Computed values

formula & space group & case & method & remark & result & measured \\
\hline
2H-tungsten(IV) telluride & P63/mmc & As_Te, 1 in 16 & r2SCAN+rVV10 & - & unit-cell edge length a 3.542 angstrom; lattice parameter c 13.99 angstrom; mean distance between the dopant and its 3 nearest neighbours 2.524 angstrom; relative change in mean atomic volume -1.953 % & - \\
monoclinic MgPbSn2Te4 & P2/m & - & r2SCAN & - & unit-cell edge length a 7.718 angstrom; unit cell dimension b 4.479 angstrom; lattice parameter c 7.772 angstrom; mass density 6.415 g/cm3; average nearest-neighbour interatomic distance 3.113 angstrom; conventional-cell β 109.3 ° & - \\
α-molybdenum monoboride & - & +3% uniaxial strain along [001] & r2SCAN & - & unit-cell edge length a 3.093 angstrom; lattice parameter c 17.48 angstrom; mass density 8.480 g/cm3; average nearest-neighbour interatomic distance 2.084 angstrom; shortest B–neighbor distance in the first coordination shell 1.862 angstrom; distance from boron to the furthest atom in its first coordination sphere 1.862 angstrom & unstrained MoB (MoB type, I41/amd): a = 3.11 Å; unstrained MoB (α, I41/amd): density 8.8 g/cm³ \\
rhombohedral CrF3 (chromic fluoride) & R-3c & - & optB88-vdW & - & unit-cell edge length a 4.911 angstrom; lattice parameter c 13.345 angstrom & a = 4.986, c = 13.214 Å (time-of-flight neutron powder diffraction) \\
tetragonal LaPd6In & P4/mmm & Hg_In, 1 in 4 & r2SCAN & - & unit-cell edge length a 4.152 angstrom; lattice parameter c 8.036 angstrom; mean distance between the dopant and its 12 nearest neighbours 2.868 angstrom; relative change in mean atomic volume 0.164 % & - \\
hexagonal HfCu2 & P6/mmm & - & r2SCAN & - & unit-cell edge length a 4.224 angstrom; lattice parameter c 2.874 angstrom; mass density 11.43 g/cm3; average nearest-neighbour interatomic distance 2.569 angstrom & - \\
trigonal KNiRhCl6 & P312 & - & PBEsol & - & unit-cell edge length a 6.069 angstrom; lattice parameter c 7.016 angstrom; mass density 3.068 g/cm3; average nearest-neighbour interatomic distance 2.414 angstrom & - \\
Au4In2SnSb & I4/mmm & Pb substituting for Sn, 1 in 4 & r2SCAN & - & unit-cell edge length a 5.679 angstrom; lattice parameter c 11.48 angstrom; mean distance between the dopant and its 6 nearest neighbours 2.922 angstrom; relative change in mean atomic volume 0.690 % & - \\
cubic Fe (elemental iron) & Fm-3m & Ir_Fe, 1 in 27 & PBEsol & doubtful & unit-cell edge length a 3.452 angstrom; mean distance between the dopant and its 12 nearest neighbours 2.474 angstrom; relative change in mean atomic volume 4.189 % & - \\
SrBiO3 & C2/m & - & r2SCAN & - & unit-cell edge length a 10.38 angstrom; unit cell dimension b 6.053 angstrom; lattice parameter c 6.073 angstrom; mass density 7.295 g/cm3; average nearest-neighbour interatomic distance 2.219 angstrom; conventional-cell β 124.7 ° & - \\
wurtzite AlP & P63mc & +1% biaxial strain in the (0001) plane & r2SCAN & - & unit-cell edge length a 3.901 angstrom; lattice parameter c 6.317 angstrom; mass density 2.312 g/cm3; average nearest-neighbour interatomic distance 2.380 angstrom; shortest Al–neighbor distance in the first coordination shell 2.380 angstrom; distance from aluminum to the furthest atom in its first coordination sphere 2.383 angstrom & unstrained AlP (cubic, F-43m): density 2.4 g/cm³ (300 K) \\
cubic Ba6Ge25 & P4132 & - & PBE0 & - & unit-cell edge length a 14.627 angstrom & a = 14.563 Å (298 K, XRD) \\
monoclinic Ca2InSbO6 & C2/m & -1.6% biaxial strain in the (100) plane & r2SCAN & - & unit-cell edge length a 9.706 angstrom; unit cell dimension b 5.558 angstrom; lattice parameter c 5.532 angstrom; mass density 5.523 g/cm3; average nearest-neighbour interatomic distance 2.047 angstrom; shortest O–neighbor distance in the first coordination shell 1.960 angstrom & - \\
tetragonal YVO4 (yttrium vanadate) & I41/amd & - & PBEsol & - & unit-cell edge length a 7.108 angstrom; lattice parameter c 6.239 angstrom; mass density 4.295 g/cm3; average nearest-neighbour interatomic distance 1.804 angstrom; average distance between Y and its 8 nearest neighbours 2.353 angstrom & a = 7.105, c = 6.29 Å (wakefieldite), density 4.23 g/cm³ (zircon, single crystal) \\
tetragonal CaFe2C2 & I4/mmm & at 2 GPa & r2SCAN & - & unit-cell edge length a 3.452 angstrom; lattice parameter c 9.721 angstrom; mass density 5.038 g/cm3; average nearest-neighbour interatomic distance 2.105 angstrom & - \\
monoclinic Na6Si3OS8 & P21/c & - & PBE0 & - & unit-cell edge length a 6.837 angstrom; unit cell dimension b 14.394 angstrom; lattice parameter c 17.575 angstrom; β angle 111.62 ° & - \\
MnP-type PdGe & Pnma & - & AM05 & - & unit-cell edge length a 5.738 angstrom; unit cell dimension b 3.536 angstrom; lattice parameter c 6.206 angstrom & a = 5.8, b = 3.5 Å (powder, X-ray diffraction, on the paper's own axes) \\
orthorhombic perovskite potassium metaniobate & - & Sn_Nb, 1 in 8 & r2SCAN & - & unit-cell edge length a 3.996 angstrom; unit cell dimension b 5.700 angstrom; lattice parameter c 5.711 angstrom; mean distance between the dopant and its 6 nearest neighbours 2.071 angstrom; relative change in mean atomic volume -0.035 % & - \\
pyrite-type iridium(IV) oxide & - & - & r2SCAN & - & unit-cell edge length a 4.881 angstrom; mass density 12.81 g/cm3; average nearest-neighbour interatomic distance 1.997 angstrom & IrO2 (tetragonal, P42/mnm): density 11.7 g/cm³ (298 K) \\
trigonal Cr2N (chromium heminitride) & P-31m & - & r2SCAN & - & unit-cell edge length a 4.857 angstrom; lattice parameter c 4.535 angstrom & a = 4.76, c = 4.438 Å (hexagonal) \\
MoP2 & Cmc21 & +2% biaxial strain in the (100) plane & r2SCAN & - & unit-cell edge length a 3.127 angstrom; unit cell dimension b 11.42 angstrom; lattice parameter c 5.100 angstrom; mass density 5.758 g/cm3; average nearest-neighbour interatomic distance 2.290 angstrom; shortest Mo–neighbor distance in the first coordination shell 2.495 angstrom & MoP2 (Cmc21): a = 3.13, b = 11.12 Å (single crystal, single-crystal X-ray diffraction, on the paper's own axes) \\
monoclinic FeCoNi2B2 & Cm & - & r2SCAN & - & unit-cell edge length a 7.010 angstrom; unit cell dimension b 4.186 angstrom; lattice parameter c 5.006 angstrom & - \\
chalcopyrite CuInSe2 & I-42d & - & r2SCANh & - & unit-cell edge length a 5.795 angstrom; lattice parameter c 11.662 angstrom & a = 5.788, c = 11.604 Å (diffraction) \\
rhombohedral Ga6AlAs6Sb & R3m & - & r2SCAN & - & unit-cell edge length a 4.059 angstrom; lattice parameter c 69.60 angstrom; mass density 5.101 g/cm3; average nearest-neighbour interatomic distance 2.465 angstrom & - \\
Al8SiCN4S2 & Amm2 & - & r2SCAN & - & unit-cell edge length a 6.830 angstrom; unit cell dimension b 6.759 angstrom; lattice parameter c 9.540 angstrom; mass density 2.837 g/cm3; average nearest-neighbour interatomic distance 2.009 angstrom; shortest Si–neighbor distance in the first coordination shell 2.270 angstrom & - \\
HfPtNi4 & F-43m & - & PBEsol & - & unit-cell edge length a 6.669 angstrom; mass density 13.62 g/cm3; average nearest-neighbour interatomic distance 2.484 angstrom & - \\
orthorhombic barium silicide & - & - & r2SCAN & - & unit-cell edge length a 9.049 angstrom; unit cell dimension b 6.752 angstrom; lattice parameter c 11.60 angstrom; mass density 3.627 g/cm3; average nearest-neighbour interatomic distance 2.732 angstrom; shortest Ba–neighbor distance in the first coordination shell 3.391 angstrom & a = 8.92, b = 6.75, c = 11.57 Å (diffraction, on the paper's own axes), density 3.68 g/cm³ (orthorhombic BaSi2 type) \\
α-calcium metal & - & - & BLYP & - & unit-cell edge length a 5.539 angstrom & a = 5.582 Å (293 K) \\
cubic Ti6PdIn & Pm-3 & at 1.5 GPa & r2SCAN & - & unit-cell edge length a 5.114 angstrom; mass density 6.312 g/cm3; average nearest-neighbour interatomic distance 2.568 angstrom; mean Pd-site bond distance (CN = 12) 2.840 angstrom & - \\
triclinic C6H12N2O8 & P-1 & - & HSE06+D3 & - & unit-cell edge length a 6.085 angstrom; unit cell dimension b 6.094 angstrom; lattice parameter c 7.391 angstrom; mass density 1.623 g/cm3; average nearest-neighbour interatomic distance 1.095 angstrom; shortest O–neighbor distance in the first coordination shell 0.979 angstrom & a = 6.149, b = 6.198, c = 7.364 Å (single crystal, 120 K, single-crystal X-ray diffraction, on the paper's own axes) \\
trigonal Cs3Bi2I6Cl3 & P-3m1 & - & LAK & - & unit-cell edge length a 8.394 angstrom; lattice parameter c 10.174 angstrom & a = 8.244, c = 10.034 Å (trigonal layered <111> halide perovskite, 300 K, synchrotron powder XRD refinement) \\
sulphotsumoite (Bi3Te2S) & - & Sb_Bi (next to 6 Te), 1 in 18 & r2SCAN+D3(BJ) & - & unit-cell edge length a 4.316 angstrom; lattice parameter c 23.79 angstrom; mean distance between the dopant and its 6 nearest neighbours 3.096 angstrom; relative change in mean atomic volume -0.368 % & - \\